As measured, CeCoSi (P4/nmm, at 1.7 K, by neutron diffraction, on a powder, for Ce) is found to have an ordered moment of 0.37 μB.